La2Pd4Si3P (P4mm) was studied in r²SCAN, where its ΔH$_{f}$ equals -1.01 eV atom⁻¹.
Within r2SCAN+SOC, electron transport in monoclinic IrSbP (P2$_{1}$/c) (remark: The undoped crystal's own electrons and holes change the coefficient by 10 μV/K or more up to 10¹⁸ per cm³ at 900 K, and the second set's often at heavier doping and lower temperature too. Those values hang on the gap, and on giving electrons and holes the same relaxation time. r2SCAN usually makes a gap too narrow. HSE06 gives these bands a gap of 1.39 eV) is found to have a thermoelectric power at 900 K and a carrier density of 1e+18 cm⁻³ of -291 uV/K, a thermoelectric power at 900 K and a carrier density of 1e+19 cm⁻³ of -573 uV/K, a thermoelectric power at 900 K and a carrier density of 1e+20 cm⁻³ of -386 uV/K and a thermoelectric power at 900 K and a carrier density of 1e+21 cm⁻³ of -198 uV/K.
monoclinic BiGaCl$_{4}$ (C2/c) was studied in r2SCAN+rVV10, where its DOS effective mass m$_{d}$* of the conduction band equals 1.0 m_0, its effective density of states in the conduction band at 300 K equals 2.6e+19 per cm³, its gap to the next-higher conduction band equals 0.01 eV, its hole mass equals 4.1 m_0, its density of states effective mass of holes equals 3.4 m_0 and its valence band effective density of states N$_{v}$ at 300 K equals 1.5e+20 per cm³.
Within r²SCAN, Ti2Ta3Ru (P63/mmc) is found to have an absorptive part of the interband relative permittivity at 3 eV of 17 and an absorptive part of the interband relative permittivity at 5 eV of 12.
orthorhombic Sc$_{2}$ZrN$_{2}$ (Immm) was studied in HSE, where its atomic volume equals 14.1 Å^3/atom.
Within r²SCAN, a substitutional Ag impurity at the Bi site in monoclinic Bi$_{2}$S$_{3}$O$_{12}$ (C2/c) (substituted fraction x = 1/4) is found to have a substitutional energy of 5.04 eV.
Within MACE-MPA-0 (machine-learned potential), cubic ZrFe$_{2}$Ga (Fm-3m) (same cell size and shape as TiFe$_{2}$Ga) is found to have a lowest zone-center optical phonon frequency (negative if imaginary) of 242.6 cm-1.
Within r2SCAN+rVV10, monoclinic Sr$_{4}$PdBi$_{2}$Sb$_{2}$ (C2/m) is found to have an atomic volume of 32.8 Å^3/atom.
Within r2SCAN+U, monoclinic Cs$_{3}$Rb$_{3}$ZnCoO$_{5}$ (Cm) is found to have an energy above the convex hull of 7 meV/atom and a ρ of 4.62 g/cc.
A Sb vacancy defect in monoclinic ScSbSe$_{3}$ (P2$_{1}$/m) (at the allowed chemical potentials that minimize its formation energy) was studied in r2SCAN+rVV10 with HSE06 band edges (remark: further charges may be stable), where its formation energy (charge -3, Fermi level at VBM) equals 1.27 eV.
Within r²SCAN, tetragonal Mg$_{5}$Pd$_{4}$Ag (P4/mmm) is found to have an incompressibility of 94 GPa.
tetragonal NdB$_{4}$ (neodymium tetraboride) (P4/mbm) was studied in RPBE, where its ΔH$_{f}$ equals -0.55 eV atom⁻¹. Experiment gives it a formation enthalpy of -266 kJ/mol, or -0.552 eV per atom (at 298 K).